We ran DFT-PBEsol on AlBe2AgS4 (space group R3m, no. 160) and found that its heat of formation is -0.91 eV per atom.
When double perovskite TiMgLa2O6 is calculated with r2SCANh, the heat of formation is -3.60 eV per atom.
We ran DFT-PBE on CuZn2As2O8 (space group P-1, no. 2) and found that its heat of formation is -1.20 eV per atom.
We ran DFT-r2SCAN on FeB-type ZrGe and found that its heat of formation is -0.88 eV per atom.
When Sn3CaS4 (space group Pm-3m, no. 221) is calculated with DFT-PBE, the heat of formation is -0.86 eV per atom.
When ZnPdC4N4 (space group P4_2/mcm, no. 132) is calculated with DFT-r2SCAN, the heat of formation is 0.19 eV per atom.
When CdCsH3 (space group Pm-3m, no. 221) is calculated with DFT-r2SCAN, the heat of formation is -0.06 eV per atom.
We ran DFT-PBEsol on Be3Ni3Tb2 (space group Amm2, no. 38) and found that its heat of formation is -0.29 eV per atom.
We ran DFT-HSE06 on PbLiOCl (space group C2/m, no. 12) and found that its heat of formation is -1.51 eV per atom.
When CoB (space group P2_13, no. 198) is calculated with DFT-r2SCAN, the heat of formation is -0.01 eV per atom.
We ran r2SCAN+U on Na-ordered P2-Co2NaO4 and found that its heat of formation is -1.33 eV per atom.
We ran r2SCAN+U+rVV10 on VO (space group Pm-3m) and found that its heat of formation is -1.85 eV per atom. As measured, VO (face-centred cubic, Fm-3m) has a formation enthalpy of -431.8 kJ/mol (298 K).
We ran r2SCAN+U+rVV10 on TlFeCl3 (space group C2/c) and found that its heat of formation is -1.21 eV per atom.
We ran DFT-PBE on KBa4Bi3O (space group I4/mcm) and found that its heat of formation is -1.27 eV per atom.
We ran DFT-PBE on PbCl4 (space group P21/c) and found that its heat of formation is -0.62 eV per atom.
We ran DFT-r2SCAN on Ga2Mn2Ca (space group Immm, no. 71) and found that its heat of formation is -0.33 eV per atom.
We ran PET-MAD-S 1.6+D3(BJ) (machine-learned potential) on In6P4SbAs (space group Pm, no. 6) and found that its heat of formation is -0.31 eV per atom.
We ran rev-vdW-DF2 on CdCN2 (space group R-3m, no. 166) and found that its heat of formation is 0.04 eV per atom.
We ran DFT-PBE on antiperovskite Cr3AsN and found that its heat of formation is -0.30 eV per atom.
We ran DFT-r2SCAN on Zn4Cu2PtIr (space group P4/mmm, no. 123) and found that its heat of formation is -0.32 eV per atom.
We ran DFT-PBE on GaTaTiC (space group Pnma, no. 62) and found that its heat of formation is -0.69 eV per atom.
When SCl5PO (space group P2_1/m, no. 11) is calculated with r2SCAN+D4, the heat of formation is -0.83 eV per atom.
We ran DFT-HSE06 on MgPuO2(OH)4·2H2O (space group P-1) and found that its heat of formation is -1.53 eV per atom.
We ran DFT-PBEsol on Sc8Ru (space group P-62m) and found that its heat of formation is -0.12 eV per atom.
When CoSrSi (space group P4/nmm, no. 129) is calculated with r2SCAN+rVV10, the heat of formation is -0.42 eV per atom.
We ran DFT-r2SCAN on BiAgCa (space group Pnnm, no. 58) and found that its heat of formation is -0.62 eV per atom.
When Nb7B4C4 (space group Immm, no. 71) is calculated with DFT-PBE, the heat of formation is -0.69 eV per atom.
We ran DFT-r2SCAN on Li2CrO4 (space group Cmcm) and found that its heat of formation is -2.12 eV per atom. As measured, Li2CrO4 (R-3) has a formation enthalpy of -1389 kJ/mol (298.15 K, National Bureau of Standards evaluation of thermochemical measurements).
We ran DFT-r2SCAN on Al4As2O9 (space group P-3c1) and found that its heat of formation is -2.61 eV per atom.
When SnAl2MgAs4 (space group I-4, no. 82) is calculated with DFT-r2SCAN, the heat of formation is -0.51 eV per atom.
When WSi2 (space group Fm-3m, no. 225) is calculated with DFT-r2SCAN, the heat of formation is 0.60 eV per atom. Experiment gives WSi2 (I4/mmm) a formation enthalpy of -91.8 kJ/mol.
When RbPbCl3 (space group Cmcm) is calculated with r2SCAN+rVV10, the heat of formation is -1.76 eV per atom.